Measured properties

## Cs2Mo2O7 (P21/c, Z = 2, 293 K, diffraction)
Experimental results
unit cell volume: 426.6 Å³